Computed values

Q: What does r2SCAN meta-GGA give for a neutral vacant Ni site in Ni2Ga (P6_3/mmc) (Wyckoff 2c, x = 1/3, y = 2/3, z = 0.25, Ni-rich growth) (remark: Another defect let the crystal relax to a form that is 6 meV per atom lower, so the crystal may be unstable, though in a metal so small a gain may come from the sampling of k-points)?
A: The E_f (unrelaxed) is 0.50 eV and the net magnetic moment change Δμ is 0.0 μ_B.

Q: What does r2SCAN+U give for Cu(HSO4)2 (copper(II) hydrogen sulfate) (P2_1/c)?
A: The energy above hull (E_hull) is 0.0 meV per atom and the density is 2.88 g/cm3.

Q: What does r2SCAN+rVV10 give for Ba2YInSe5 (Cmc21)?
A: The E_f is -1.94 eV per atom.

Task: estimate the r2SCAN meta-GGA result for potarite (PdHg) (P4/mmm).
Answer: Pd 4d PDOS at EF (states/eV/Pd atom) 0.15 and Hg 5d PDOS at EF (states/eV/Hg atom) 0.015

Q: What does r2SCAN with HSE06 band edges give for a Nb-on-Cu antisite defect in sulvanite copper niobium sulfide (P-43m) (at the defect's most favorable μ limit)?
A: The defect formation energy E^f for a mid-gap Fermi level is 3.25 eV.

Q: What does r2SCAN+U+rVV10 shifted to the HSE06 gap give for Cs2TlCrI6 (Fm-3m)?
A: The direct contribution to the absorption coefficient at 589 nm is 35 per μm and the ideal solar cell efficiency for a 0.5 μm thick absorber with direct absorption only is 24.5 %.

Task: estimate the SevenNet-0 (machine-learned potential) result for Ti9In2GaN3 (P-3m1).
Answer: shear modulus (VRH average) 59.36 GPa, Young's modulus (Voigt–Reuss–Hill average) 157.6 GPa, frequency of the highest optical mode at Γ in the computed cell 431.5 1/cm, ΔE_mix vs. Pm-3m Ti3InN and Pm-3m Ti3GaN 4.681 meV per atom, isotropic Poisson ratio (VRH) 0.327 and polycrystalline longitudinal sound velocity 6.266 km/s

Q: What does GGA-PBEsol give for Ti4AuAl3 (P4/mmm) (remark: without LO-TO splitting)?
A: The highest optical phonon frequency at Γ is 318 1/cm.

In the lab, TiRuSi (Ima2) shows a volume of 14.16 Å³/atom (diffraction).
Q: What does r2SCAN meta-GGA give for TiRuSi (Pnma)?
A: The average volume per atom is 14.4 Å3/atom.

Task: estimate the DD-RSH-CAM result for a vacant O site in LaSb5O12 (R-3m) (site multiplicity 18, Wyckoff letter h, frac. coords 0.13 0.87 0.72) (remark: further charges may be stable).
Answer: (2+/0) transition level above the valence band 2.50 eV, (2+/0) transition level below the conduction band 3.29 eV, (0/-) acceptor level above the valence band 4.72 eV, (0/-) acceptor level below the conduction band 1.07 eV, (-/2-) double acceptor level above the valence band 5.45 eV and (-/2-) double acceptor level below the conduction band 0.34 eV

Q: What does r2SCAN meta-GGA give for Sr3Ni7B2 (R-3m)?
A: The ħω_p (intraband, unscreened) is 2.05 eV, the lowest principal unscreened plasma frequency is 1.75 eV, the ħω of the lowest plasmon is 10.78 eV, the LSPR quality factor −ε′/ε″ (λ = 633 nm) is 0.25, the absorptance averaged over the solar spectrum in the opaque limit is 43 % and the fraction of daylight transmitted by a 10-nm-thick film is 32 %.

Task: estimate the r2SCAN meta-GGA result for LaRu3Si2 (P6/mmm).
Answer: average Bader volume of La 20.6 Å³, average Bader volume of Ru 19.0 Å³ and average Bader volume of Si 11.2 Å³

Task: estimate the r2SCAN meta-GGA result for Ti5V2B6C3 (Cmmm).
Answer: average volume per atom 9.3 Å3/atom

Task: estimate the r2SCAN meta-GGA result for Zr5Sb3As (P6_3/mcm).
Answer: (ρλ)_max (worst transport axis) 22.3 ×10⁻¹⁶ Ω m²

Task: estimate the r2SCAN meta-GGA result for the (101) facet of V5Pt (C2/m).
Answer: E_surf 2.83 J/m^2

Task: estimate the r2SCAN+rVV10 result for RhTeCl (C2/m) (at 600 kelvin).
Answer: frequency below which phonons contribute 50% of κL in 100 nm grains 60 1/cm and frequency below which phonons contribute 90% of κL in 100 nm grains 107 1/cm

Q: What does r2SCAN+rVV10 give for Ca8As5Se (I-4)?
A: The CIELAB lightness L* is 59, the CIELAB a* is -3, the color parameter b* is -13 and the C*ab is 13.

Task: estimate the r2SCAN meta-GGA result for NiCr2S4 (Fd-3m).
Answer: main component Vzz of the EFG tensor at Ni 0.00 ×10²¹ V/m², main component Vzz of the EFG tensor at Cr -0.14 ×10²¹ V/m², Cr quadrupolar asymmetry parameter ηQ 0.00, size of the Cr NMR quadrupolar coupling CQ 0.521 MHz, Cr NQR frequency ν_NQR (highest line) 0.261 MHz and main component Vzz of the EFG tensor at S 2.39 ×10²¹ V/m²

Task: estimate the r2SCAN+rVV10 result for C14H15NO3S (P21).
Answer: shortest H–N distance 1.02 Å, shortest C–H distance 1.08 Å, shortest C–O distance 1.36 Å, dNN(C–C) 1.38 Å and shortest O–S distance 1.44 Å

Q: What does r2SCAN with HSE06 band edges give for Sb substituting for Ge in Al6Ge5 (R-3c) (Wyckoff 12c, x = 0, y = 0, z = 0.14, in the chemical potential limit that most favors the defect)?
A: The defect formation energy E^f for a mid-gap Fermi level is 0.52 eV.

Q: What does r2SCAN meta-GGA give for the (001) facet of Sn2Se3 (tin sesquiselenide) (Pnma) (7.1 Å slab)?
A: The E_surf is 0.08 J/m^2.

Task: estimate the HSE06 + SOC result for free holes in tetradymite (Bi2Te2S).
Answer: S at carrier concentration 1e+19 cm⁻³ and T = 600 K 275 uV/K, S at carrier concentration 1e+20 cm⁻³ and T = 600 K 190 uV/K and S at carrier concentration 1e+21 cm⁻³ and T = 600 K 73 uV/K

Task: estimate the r2SCAN meta-GGA result for RbBi2F8 (C2/m).
Answer: main component Vzz of the EFG tensor at Rb -0.49 ×10²¹ V/m², Rb quadrupolar asymmetry parameter ηQ 0.12, size of the Rb NMR quadrupolar coupling CQ 1.58 MHz, Rb NQR frequency ν_NQR (highest line) 0.791 MHz, main component Vzz of the EFG tensor at Bi 8.25 ×10²¹ V/m² and Bi quadrupolar asymmetry parameter ηQ 0.50

Task: estimate the r2SCAN meta-GGA result for Ti2Mn2Ir2GaSi (P-4m2).
Answer: density 10.8 g/cm3

Q: What does r2SCAN+U give for MnOsSb2O6 (P21/c)?
A: The opposite-spin valence band edge below the VBM is 0.41 eV and the opposite-spin conduction band edge above the CBM is 1.39 eV.

Task: estimate the r2SCAN meta-GGA result for the (011) facet of Ba3Si4P6 (P2_1/m) (2 Ba termination above Si, from the bulk band edges).
Answer: E_vac − E_CBM 2.86 eV

Task: estimate the HSE06 + SOC result for electrons in CuAu-ordered Ga2AsP (P-4m2).
Answer: S at carrier concentration 1e+18 cm⁻³ and T = 600 K -543 uV/K, S at carrier concentration 1e+19 cm⁻³ and T = 600 K -354 uV/K, S at carrier concentration 1e+20 cm⁻³ and T = 600 K -207 uV/K and S at carrier concentration 1e+21 cm⁻³ and T = 600 K -91 uV/K

Q: What does r2SCAN meta-GGA give for Rb2ScSi4O10F (P2_1/m)?
A: The main component Vzz of the EFG tensor at Sc is 4.41 ×10²¹ V/m², the Sc quadrupolar asymmetry parameter ηQ is 0.09, the size of the Sc NMR quadrupolar coupling CQ is 23.4 MHz and the Sc NQR frequency ν_NQR (highest line) is 5.02 MHz.

Q: What does r2SCAN+rVV10 give for C6H4Br5Mo2S4 (R-3)?
A: The average Bader charge of Mo is 0.95 e, the average Bader charge of C is -0.24 e, the average Bader charge of H is 0.16 e, the average Bader charge of S is 0.39 e and the average Bader charge of Br is -0.53 e.

Task: estimate the HSE06 hybrid DFT result for Fr2NaNiF6 (I4/mmm).
Answer: computed smallest direct gap 3.20 eV and computed energy gap including spin-orbit interaction 3.02 eV

Q: What does r2SCAN+rVV10 give for C12H12BIN8Pb (P-1)?
A: The rigidity modulus is 5.3 GPa, the Young's modulus (Y) is 13.9 GPa, the Poisson coefficient is 0.32, the density is 2.45 g/cm3, the bulk modulus (K) is 11.8 GPa and the universal anisotropy index A^U is 5.0.

In experiments on MgMn6Ge6 (P6/mmm), the ordered moment is 2.02 μB (for Mn, 1.4 K, neutron powder diffraction).
Q: What does r2SCAN meta-GGA give for MgMn6Ge6 (Immm)?
A: The largest sphere-integrated spin magnetisation is 3.19 μ_B and the total energy of the lowest non-AM ordering minus that of the lowest AM ordering is -131 meV per magnetic atom.